DFT results

| Formula | Symmetry | Case | observed | Method | Calculated E$_g$ [eV] |
|---|---|---|---|---|---|
| Pt1 Si1 Ta1 | Pnma | - | - | DFT-PBE | 0.0 |
| wurtzite BP | P6$_3$mc | - | BP (sphalerite): band gap 2.1 eV (298 K, approximate) | DFT-PBE | 1.0 |
| ThW2O8 | I4/m | - | - | DFT-HSE06 | 5.5 |
| C15 YPt$_2$ | - | cell parameters taken from YIr$_2$ | unstrained YPt2 (C15, Fd-3m): band gap 0 eV (a metal, no gap) | DFT-PBEsol | 0.0 |
| Na4 O4 Ti1 | P-1 | - | - | DFT-PBE | 2.2 |
| CsHTe·H$_2$O | P1 | - | - | DD-r²SCANH with spin-orbit coupling | 4.9 |
| Al1 Ge1 S3 | R-3 | - | - | DD-r²SCANH with spin-orbit coupling | 3.2 |
| Cu1 Rb1 Se1 | Cmcm | - | - | DFT-HSE06 | 2.6 |
| CaCd2ZnO4 | Pm | - | - | DFT-PBE | 0.7 |
| Ca1 Li4 Sn4 Te7 | P2$_1$/m | - | - | r²SCAN+rVV10 | 1.1 |
| Al1 B1 N2 | P-4m2 | +4.5% biaxial strain parallel to (001) | - | DFT (LDA) | 2.7 |
| Al2 C1 F2 | I-4m2 | - | - | DFT-HSE06 | 2.8 |
| As4 Cd1 Li4 Mg3 | P-43m | - | - | DFT-HSE06 | 2.0 |
| rock-salt SrTe | Fm-3m | +2.4% biaxial strain parallel to (110) | unstrained SrTe (Fm-3m): smallest direct gap 3.6 eV (optical spectroscopy) | PBE0@PBE | 3.0 |
| dolomite-type BaSn(BO$_3$)$_2$ | - | - | - | DFT-HSE06 | 5.8 |
| Ag2 Ge1 Te4 Tl2 | Fmm2 | - | - | DFT-HSE06 | 0.7 |
| B1 Cu1 Li2 N2 | P4$_2$/mnm | - | - | DFT-HSE06 | 3.4 |
| Bi2 F2 O4 Th1 | I4$_1$/amd | - | - | DFT-HSE06 | 3.2 |
| Lu2 Se3 | C2/m | - | - | r²SCAN+rVV10 | 0.7 |
| Na3La2(BO3)3 | C2 | - | - | DFT-r2SCAN | 4.5 |
| Al1 Sc1 Zn1 | P4$_1$22 | - | - | DFT-r2SCAN | 0.0 |
| Cd1 Ge1 I1 | P-3m1 | - | - | DD-r²SCANH with spin-orbit coupling | 1.2 |
| Bi1 Sb1 Se2 Te1 | R3m | sheet, 3-layer-thick film | bulk Bi1 Sb1 Se2 Te1 (alloy, R-3m): band gap 0.16 eV (300 K, onset of infrared transmittance) | PBE+D3(BJ) | 0.5 |
| C1 Ca1 N2 | R-3m | cell parameters taken from CdCN$_2$ | - | HSE06@PBE | 5.0 |